crystal & space group & system & theory & volume [Å^3/atom] & experiment \\
\hline
CrGe2F6 & C2/c & - & r2SCAN+U+rVV10 & 16.4 & - \\
Pt2As & C2/m & - & r2SCAN meta-GGA & 17.2 & - \\
monoclinic Sr$_{2}$LuInTe$_{4}$ & #10 & external pressure of 2 GPa & r2SCAN meta-GGA & 33.3 & - \\
Hf2FeIr2NiAl2 & P-4m2 & - & PET-OMat-S (machine-learned potential) & 14.9 & - \\
33R-SiC & R3m & +2.4% biaxial strain in the (10-10) plane & Vashishta (force field) & 10.6 & unstrained SiC (P3m1): volume = 10.35 Å³/atom (diffraction) \\
rhombohedral YBi$_{2}$FeO$_{6}$ & #146 & - & r2SCAN+U & 14.2 & - \\
Pd2CdAuZn & Cmcm & - & PET-OMat-S (machine-learned potential) & 16.5 & - \\
AuSbAs2 & R3m & - & r2SCAN meta-GGA & 21.5 & - \\
trigonal Ag$_{3}$ScSb$_{2}$S$_{6}$ & #163 & - & r2SCAN+rVV10 & 25.0 & - \\
2H delafossite CuAlO$_{2}$ & - & - & DFT (PBEsol) & 10.0 & volume = 9.99 Å³/atom (diffraction) \\
monoclinic RbAlS$_{2}$ & #15 & - & DFT-LDA & 25.8 & - \\
Pt2Mo-type VNi$_{2}$ & - & (001) in-plane biaxial strain of -2.4% & HSE06 hybrid DFT & 10.7 & unstrained VNi2 (Immm): volume = 11.57 Å³/atom (diffraction) \\